tetragonal ThP₂S₆ (P4₂/m, tetragonal) / HSE06 / calculated minimum direct band gap 3.65 eV / bandgap calculated with spin–orbit coupling (SOC) 3.49 eV / calculated lowest direct energy gap with spin–orbit effects 3.66 eV
Yb3InC (Pm-3m) / r2SCAN / Yb-projected spin moment magnitude from a calculation with spin-orbit coupling 0.30 μ_B / In-projected spin moment magnitude from a calculation with spin-orbit coupling 0.16 μ_B / C-projected spin moment magnitude from a calculation with spin-orbit coupling 0.10 μ_B / total spin magnetic moment with spin-orbit coupling 1.43 μB per formula unit
monoclinic BaLa₃Ir (C2/m, monoclinic) / r2SCAN / stiffness coefficient c11 36.6 GPa / stiffness coefficient c12 15.8 GPa / stiffness coefficient c13 10.4 GPa / stiffness coefficient c22 42.1 GPa / stiffness coefficient c23 11.7 GPa / stiffness coefficient c33 34.7 GPa
monoclinic Sr₂Zn₃CdO₆ (C2, monoclinic) / PBEsol / calculated lowest direct bandgap 0.903 eV
tetragonal Tl₂CuNiCl₆ (I4/mmm, tetragonal) / r2SCAN+U / magnetic moment per atom 0.0 μ_B/atom
monoclinic germanium(IV) sulfate (C2/c, monoclinic), at a temperature of 300 K / r2SCAN+rVV10 / lattice thermal conductivity (κ_l) along [100] 3.0 W/(m K) / b-axis lattice thermal conductivity 1.0 W/(m K) / lattice thermal conductivity along the c axis 6.9 W/(m K)
orthorhombic dimagnesium silicate (Cmc2₁, orthorhombic), magnesium-site cobalt (CoMg) (6-fold site), 8.33% Co substitution / PBEsol+DMFT / maximum long-time d-shell magnetic moment in the paramagnetic phase 2.857 μ_B / largest instantaneous d-shell magnetic moment 2.883 μ_B
monoclinic Cs₂K₃OsO₆ (C2/m, monoclinic) / r2SCAN shifted to the HSE06 gap / n (E ∥ b, λ = 589 nm) 1.72 / refractive index for 589 nm light polarised at an angle of 27° to the a-axis 1.97 / refractive index n for 589 nm light polarised at 49° to the c axis 2.22
VNb2S3Se3 (P3m1), on the lattice of TaNb2S3Se3 / LDA / magnetic moment per atom 0.1 μ_B/atom
Mn2VSe6 (C2/m), at 600 K / r2SCAN+rVV10 / median mean free path of heat carriers 17 nm / median group velocity of heat-carrying phonons 2.2 km/s / median relaxation time τ of the heat carriers 6.8 ps
tetragonal Zr₄PdSn (P4/mcc, tetragonal) / r2SCAN (remark: metallic, and in good metals electrons carry most of the heat) / ratio of bulk modulus to shear modulus 3.23 / longitudinal sound velocity 4.70 km/s / transverse elastic wave velocity v_t 2.20 km/s / mean sound velocity v_m 2.48 km/s / Debye temperature (Θ_D) 264 K / theoretical minimum κ_L 0.65 W/(m K)
rhombohedral In₂Al₃N₅ (R3̄m, rhombohedral), +2% [112̄0] uniaxial strain / r2SCAN / min. optical phonon freq. at Γ (imag. as negative) 88.05 cm-1 / average lattice thermal conductivity at 300 K 9.166 W/(m K) / lattice thermal conductivity perpendicular to the c axis at 300 K 10.02 W/(m K) / lattice thermal conductivity κ_L along c at 300 K 7.461 W/(m K) / isotopically pure lattice thermal conductivity κ_pure at 300 K, averaged over x, y and z 9.174 W/(m K)
tetragonal La₄YIn₅ (P4/mmm, tetragonal) / r2SCAN / abs. cross section per particle volume (small sphere in water, 400–700 nm) 18 μm²/μm³ / abs. cross section per particle volume (small sphere in water, 700–1350 nm) 4.0 μm²/μm³
monoclinic InSiTe₂S (C2, monoclinic), at 2 gigapascals / PET-OMat-S+D3(BJ) (machine-learned potential) / min. optical phonon freq. at Γ (imag. as negative) 27.83 cm-1
orthorhombic GdSn₂ (Cmcm, orthorhombic), 119Sn Mössbauer effect / r2SCAN / ⟨δ⟩ relative to CaSnO₃ or SnO₂ 2.17 mm/s
cubic AlP(100)/orthorhombic Sb₂Se₃(100) heterointerface / r2SCAN+rVV10 with HSE06 band edges / barrier height for holes going from the film to the substrate -0.04 eV / barrier height for electrons going from the substrate to the film 0.89 eV
hexagonal Ca₂RhZn₃ (P6₃/mmc, hexagonal) / r2SCAN / K_0 69 GPa
cubic aluminium nitride (F4̄3m, cubic) / r2SCAN / E_f -1.6 eV atom⁻¹ [expt.: AlN (P63mc): formation enthalpy -1.65 eV/atom (298 K, Kubaschewski thermochemical tables)]
SiCaON glass (35.6 at.% Si, 4.4 at.% Ca, 28.8 at.% O and 31.2 at.% N) / r2SCAN+rVV10 (remark: a learned potential made the glass) / electronic dielectric constant 3.24 / static dielectric constant ε_0 7.46
trigonal KCdInCl₆ (P312, trigonal) / PBEsol (remark: without LO-TO splitting) / top zone-centre optical mode 263 cm-1
Y4Al2O9 (P21/c), at 300 K / r2SCAN / κ_lat 2.2 W/(m K) / k_L (no isotope scattering) 2.2 W/(m K) / phonon thermal conductivity for a grain size of 100 nm 1.8 W/(m K) / lattice component of thermal diffusivity 0.96 mm²/s / volumetric heat capacity at constant volume 2.29 MJ/(m³ K) / anharmonic linewidth/frequency (heat-capacity-weighted, %) 3.1
SrAc2S4 (I-42d) / r2SCAN+rVV10 / distance to the convex hull 0.0 meV per atom / cohesive energy 5.69 eV atom⁻¹ / ρ_calc 6.12 g cm⁻³ / heat of formation with spin-orbit effects included -2.558 eV atom⁻¹
orthorhombic La₃LuCo₄Sn₂ (Amm2, orthorhombic), at 4.5 gigapascals / BEEF-vdW / average DOS within approximately ±0.2 eV of the Fermi level 0.908 states/eV per atom / spin polarization near E_F -17.17 % / largest atomic spin magnetic moment 0.638 μ_B
rhombohedral Zr₃Al₄C₆ (R3̄m, rhombohedral) / r2SCAN + spin-orbit coupling (remark: The undoped crystal's own electrons and holes change the coefficient by 10 μV/K or more up to 10²¹ per cm³ at 300 K, up to 10²¹ at 600 K and up to 10²¹ at 900 K, and the second set's often at heavier doping and lower temperature too. Those values hang on the overlap, and on giving electrons and holes the same relaxation time. r2SCAN can close a real gap. HSE06 gives these bands no gap) / σ_a/τ (undoped, 300 K) 190 ×10¹⁸ per Ω m s / σ_a/τ (undoped, 600 K) 200 ×10¹⁸ per Ω m s / σ_a/τ (undoped, 900 K) 200 ×10¹⁸ per Ω m s / ratio of c-axis electrical conductivity to relaxation time at 300 K without doping 15 ×10¹⁸ per Ω m s / ratio of c-axis electrical conductivity to relaxation time at 600 K without doping 16 ×10¹⁸ per Ω m s / ratio of c-axis electrical conductivity to relaxation time at 900 K without doping 17 ×10¹⁸ per Ω m s